Crystal	Space group	System	Method	Bulk modulus B$_{0}$ [GPa]	experiment
C	Fd-3m	-	revPBE	423	bulk modulus 442 GPa (diamond, isothermal)
chalcopyrite cadmium tin arsenide	-	-	SCAN	55	-
InAg$_{2}$LaO$_{4}$	P$\bar{3}$m1, #164	-	PET-OMAD-S+D3(BJ) (machine-learned potential)	95	-
Lu2O3	Ia-3	-	r2SCAN	163	bulk modulus 144 GPa (powder, equation of state)
Na$_{4}$Ge$_{2}$Se$_{5}$	P$\bar{1}$, #2	-	r²SCAN+rVV10	27	-
PdBa$_{2}$P$_{3}$	P2$_{1}$/c, #14	-	r²SCAN+rVV10	59	-
GeP$_{2}$S$_{6}$	R3, #146	-	r²SCAN+rVV10	28	-
Ir$_{5}$Ca$_{2}$Si$_{4}$	Fmmm, #69	-	r2SCAN	152	-
URhSi	Pnma	-	r2SCAN	128	-
gamma-nickel(II) orthosilicate	-	-	PBEsol	222	bulk modulus 223 GPa (spinel)
Ga$_{2}$Cu$_{2}$MgCa	P$\bar{3}$m1, #164	-	r2SCAN	68	-
MnFe4Co	P3m1	-	SevenNet-0 (machine-learned potential)	168	-
In$_{2}$GaAsBi$_{2}$	Imm2, #44	-	PBEsol	43	-
In$_{4}$P$_{2}$BiSb	Pm, #6	ordered Pm structure with 83% unlike-atom pairs	PET-MAD-S 1.6 (machine-learned potential)	51	-
NbZnO3F	C2/m	-	r2SCAN	137	-
Al$_{7}$Li	P4/mmm, #123	-	r2SCAN	79	-
Sn$_{2}$IrLa	Immm, #71	-	r2SCAN	100	-
GaTlRb$_{2}$O$_{4}$	I$\bar{4}$, #82	-	r2SCAN	53	-
Zn$_{2}$Cu$_{3}$Y$_{2}$	C2/m, #12	-	r2SCAN	84	-
Sr3ScTa2O9	P-3m1	-	r2SCAN	177	-
GaAuBa	P6$_{3}$/mmc, #194	-	r2SCAN	48	-
CoFe$_{5}$B$_{2}$	I$\bar{4}$m2, #119	-	r2SCAN	216	-
TiPr$_{3}$Sb$_{5}$	P6$_{3}$/mcm, #193	-	r²SCAN+rVV10	69	-
MoW$_{2}$	Cmcm, #63	-	r2SCAN	304	-